{"compound": "orthorhombic Tm2Ni2Cd3", "space_group": "Cmmm", "method": "r2SCAN+DMFT at 600 K with a fixed double counting", "remark": "4f levels left out", "magnetic-ion share of the DMFT DOS at the gap edge where that share is smaller (0 if gapless or if a wide band sets the gap) [%]": 0.00, "electronic heat capacity coefficient by DMFT [mJ/(mol K²)]": 7.35}
{"compound": "orthorhombic Sr3Rh2Ga2", "space_group": "Pbcm", "method": "r2SCAN", "hull distance [meV per atom]": 52, "cohesion energy [eV per atom]": 3.68, "total density of states (TDOS) at E_F [per eV per atom]": 0.44, "bare Sommerfeld coefficient [mJ/(mol K²)]": 7.21, "mass density [g/cc]": 5.79}
{"compound": "monoclinic Ca2TiNbO6", "space_group": "P2_1/c", "method": "a learned potential, harmonic, at constant volume, without any electrons' part, on a structure that the potential relaxed and DFT didn't", "harmonic heat capacity at 298 K by a learned potential [J/(mol K)]": 195}
{"compound": "A15 Ta3Au", "method": "r2SCAN", "min. optical phonon freq. at Γ (imag. as negative) [cm-1]": 77.64, "linear CTE α_avg (300 K) [ppm/°C]": 7.210, "thermodynamic Grüneisen parameter γ_th at 300 K": 1.992, "heat capacity at constant pressure (300 K) [J/(mol K)]": 101.64, "entropy at 298.15 K [J/(mol K)]": 172.16}
{"compound": "Rh4Pt", "space_group": "R-3m", "system": "on the lattice of Rh4Ni", "method": "PBEsol+DMFT", "γ_el [mJ/(mol K²)]": 16.180}
{"compound": "GeO2", "space_group": "Pa-3", "method": "r2SCAN", "min. optical phonon freq. at Γ (imag. as negative) [cm-1]": 198.4, "linear CTE α_avg (300 K) [ppm/°C]": 5.628, "thermodynamic Grüneisen parameter γ_th at 300 K": 1.451, "heat capacity at constant pressure (300 K) [J/(mol K)]": 51.30, "entropy at 298.15 K [J/(mol K)]": 39.75, "experiment": "GeO2 (amorphous): linear thermal expansion coefficient 7.5 10⁻⁶/K, Grüneisen parameter 0.2 (293 K); GeO2 (crII, P42/mnm): standard entropy 39.71 J/(mol K) (298.15 K); GeO2 (phase not stated): heat capacity 52.1 J/(mol K) (298 K)"}
{"compound": "tetragonal MgHf3Pd4", "space_group": "P4/mmm", "method": "r2SCAN", "hull distance [meV per atom]": 58, "cohesion energy [eV per atom]": 5.29, "total density of states (TDOS) at E_F [per eV per atom]": 0.74, "bare Sommerfeld coefficient [mJ/(mol K²)]": 13.92, "mass density [g/cc]": 11.54, "formation energy per atom including spin-orbit coupling [eV per atom]": -0.642}
{"compound": "tetragonal Ti4Mn3Co", "space_group": "P4/mmm", "method": "r2SCAN", "hull distance [meV per atom]": 4, "cohesion energy [eV per atom]": 4.35, "total density of states (TDOS) at E_F [per eV per atom]": 0.64, "bare Sommerfeld coefficient [mJ/(mol K²)]": 12.16, "mass density [g/cc]": 6.42}
{"compound": "rhombohedral HfMoS4", "space_group": "R3m", "method": "PBEsol+DMFT", "γ_el [mJ/(mol K²)]": 2.400}
{"compound": "cubic Ca12AgZn6", "space_group": "Im-3", "method": "r2SCAN", "hull distance [meV per atom]": 51, "cohesion energy [eV per atom]": 2.08, "total density of states (TDOS) at E_F [per eV per atom]": 0.76, "bare Sommerfeld coefficient [mJ/(mol K²)]": 34.2, "mass density [g/cc]": 2.83}
{"compound": "monoclinic Ca2Pd3O8", "space_group": "C2/m", "method": "r2SCAN, quasi-harmonic to first order, at constant pressure, with the electrons' part, if any", "C_P (r²SCAN, T = 300 K) [J/(mol K)]": 244}
{"compound": "monoclinic Ag3FeV2O8", "space_group": "C2/c", "method": "r2SCAN+U", "S_vib at 50 K [J/(mol K)]": 53, "S_vib at 100 K [J/(mol K)]": 130, "S_vib at 200 K [J/(mol K)]": 263, "S_vib at 298 K [J/(mol K)]": 365, "S_vib at 600 K [J/(mol K)]": 577, "S_vib at 1000 K [J/(mol K)]": 748}
{"compound": "cubic WMnFeZn", "space_group": "F-43m", "method": "PBEsol+DMFT", "γ_el [mJ/(mol K²)]": 25.220}
{"compound": "tetragonal LaNi2GeSb", "space_group": "P4/nmm", "method": "r2SCAN+rVV10, harmonic", "ω_upper/ω_lower of the lowest phonon gap (r2SCAN, 1 if none)": 1, "r2SCAN ZPE [meV per atom]": 28.3, "vib. entropy (298 K, r2SCAN) [J/(mol K)]": 177.5}
{"compound": "monoclinic Sc2CoP", "space_group": "P2_1/m", "method": "r2SCAN", "hull distance [meV per atom]": 98, "cohesion energy [eV per atom]": 4.94, "total density of states (TDOS) at E_F [per eV per atom]": 0.33, "bare Sommerfeld coefficient [mJ/(mol K²)]": 3.16, "mass density [g/cc]": 4.54}
{"compound": "rhombohedral Y3GaO6", "space_group": "R3", "method": "PBEsol", "average ε_∞": 4.359, "linear CTE α_avg (300 K) [ppm/°C]": 6.623, "thermodynamic Grüneisen parameter γ_th at 300 K": 1.115, "heat capacity at constant pressure (300 K) [J/(mol K)]": 203.9, "entropy at 298.15 K [J/(mol K)]": 206.4, "directionally averaged long-wavelength refractive index": 2.088, "experiment": "Y3GaO6 (Cmc21): linear thermal expansion coefficient 10.7 10⁻⁶/K (polycrystal, 69.98% dense, 295 to 1273 K, dilatometry)"}
{"compound": "hexagonal YScPd4Ga2", "space_group": "P-6m2", "method": "r2SCAN", "hull distance [meV per atom]": 14, "cohesion energy [eV per atom]": 4.67, "total density of states (TDOS) at E_F [per eV per atom]": 0.55, "bare Sommerfeld coefficient [mJ/(mol K²)]": 10.40, "mass density [g/cc]": 8.16}
{"compound": "trigonal TaNi2As2", "space_group": "P-3m1", "method": "PBEsol+DMFT", "γ_el [mJ/(mol K²)]": 6.115}
{"compound": "Ti3Sn", "space_group": "Pmmn", "method": "PBEsol+DMFT", "γ_el [mJ/(mol K²)]": 15.212}
{"compound": "amorphous silicon calcium boron oxide (Si0.84Ca0.09B0.07O1.875)", "method": "r2SCAN+rVV10", "remark": "a learned potential made the glass", "S_vib(300 K) [k_B per atom]": 1.74, "zero-point energy [meV per atom]": 103}
{"compound": "rhombohedral Li16Nb2ON8", "space_group": "R-3", "method": "r2SCAN", "S_vib at 50 K [J/(mol K)]": 8, "S_vib at 100 K [J/(mol K)]": 51, "S_vib at 200 K [J/(mol K)]": 205, "S_vib at 298 K [J/(mol K)]": 370, "S_vib at 600 K [J/(mol K)]": 759, "S_vib at 1000 K [J/(mol K)]": 1083}
{"compound": "A15 V3Pd", "method": "r2SCAN", "linear CTE α_avg (300 K) [ppm/°C]": 7.256, "thermodynamic Grüneisen parameter γ_th at 300 K": 1.595, "heat capacity at constant pressure (300 K) [J/(mol K)]": 96.92, "entropy at 298.15 K [J/(mol K)]": 117.28}
{"compound": "tetragonal Ca4AlSn3", "space_group": "I4/mcm", "method": "r2SCAN", "hull distance [meV per atom]": 26, "cohesion energy [eV per atom]": 3.37, "total density of states (TDOS) at E_F [per eV per atom]": 0.12, "bare Sommerfeld coefficient [mJ/(mol K²)]": 2.24, "mass density [g/cc]": 4.07, "formation energy per atom including spin-orbit coupling [eV per atom]": -0.655}
{"compound": "triclinic MnPF", "space_group": "P-1", "method": "r2SCAN", "molar heat capacity at constant volume at 50 K [J/(mol K)]": 13.2, "molar heat capacity at constant volume at 100 K [J/(mol K)]": 35.1, "molar heat capacity at constant volume at 200 K [J/(mol K)]": 58.5, "molar heat capacity at constant volume at 298 K [J/(mol K)]": 66.6, "molar heat capacity at constant volume at 600 K [J/(mol K)]": 72.6, "molar heat capacity at constant volume at 1000 K [J/(mol K)]": 74.1}
{"compound": "monoclinic Ag3MnBr6Cl2", "space_group": "C2/m", "method": "r2SCAN+U+rVV10", "hull distance [meV per atom]": 79, "total density of states (TDOS) at E_F [per eV per atom]": 0.59, "bare Sommerfeld coefficient [mJ/(mol K²)]": 16.8, "mass density [g/cc]": 5.02}
{"compound": "rhombohedral Sc2Au2Zn15", "space_group": "R-3m", "method": "r2SCAN", "hull distance [meV per atom]": 11, "cohesion energy [eV per atom]": 2.20, "total density of states (TDOS) at E_F [per eV per atom]": 0.34, "bare Sommerfeld coefficient [mJ/(mol K²)]": 15.2, "mass density [g/cc]": 8.38, "formation energy per atom including spin-orbit coupling [eV per atom]": -0.257}
{"compound": "Pt7ZnGe2Bi2", "space_group": "I4/mmm", "method": "r2SCAN", "hull distance [meV per atom]": 89, "cohesion energy [eV per atom]": 4.79, "total density of states (TDOS) at E_F [per eV per atom]": 0.49, "bare Sommerfeld coefficient [mJ/(mol K²)]": 13.8, "mass density [g/cc]": 14.16, "formation energy per atom including spin-orbit coupling [eV per atom]": -0.272}
{"compound": "tetragonal Ru2In2Ga", "space_group": "P4/mbm", "method": "r2SCAN", "hull distance [meV per atom]": 74, "cohesion energy [eV per atom]": 4.23, "total density of states (TDOS) at E_F [per eV per atom]": 0.43, "bare Sommerfeld coefficient [mJ/(mol K²)]": 5.10, "mass density [g/cc]": 9.60}
{"compound": "CaPtSn", "space_group": "Pnma", "method": "r2SCAN", "molar heat capacity at constant volume at 50 K [J/(mol K)]": 30.6, "molar heat capacity at constant volume at 100 K [J/(mol K)]": 56.1, "molar heat capacity at constant volume at 200 K [J/(mol K)]": 69.3, "molar heat capacity at constant volume at 298 K [J/(mol K)]": 72.3, "molar heat capacity at constant volume at 600 K [J/(mol K)]": 74.1, "molar heat capacity at constant volume at 1000 K [J/(mol K)]": 74.7}
{"compound": "YbNi2", "space_group": "Fd-3m", "method": "r2SCAN", "hull distance [meV per atom]": 0.0, "cohesion energy [eV per atom]": 4.09, "total density of states (TDOS) at E_F [per eV per atom]": 1.66, "bare Sommerfeld coefficient [mJ/(mol K²)]": 11.70, "mass density [g/cc]": 11.01, "formation energy per atom including spin-orbit coupling [eV per atom]": -0.349, "experiment": "Sommerfeld coefficient 573 mJ/(mol K²) (at a low temperature), formation enthalpy -96.01 kJ/mol (Knudsen effusion vapour pressures)"}
{"compound": "monoclinic GdYbAgS3", "space_group": "C2/m", "method": "r2SCAN", "hull distance [meV per atom]": 96, "cohesion energy [eV per atom]": 4.75, "total density of states (TDOS) at E_F [per eV per atom]": 0.41, "bare Sommerfeld coefficient [mJ/(mol K²)]": 5.76, "mass density [g/cc]": 6.77, "formation energy per atom including spin-orbit coupling [eV per atom]": -1.779}
{"compound": "monoclinic BaNi2Sb2", "space_group": "P2_1/m", "method": "r2SCAN", "hull distance [meV per atom]": 40, "cohesion energy [eV per atom]": 3.85, "total density of states (TDOS) at E_F [per eV per atom]": 0.65, "bare Sommerfeld coefficient [mJ/(mol K²)]": 7.65, "mass density [g/cc]": 7.53, "formation energy per atom including spin-orbit coupling [eV per atom]": -0.559}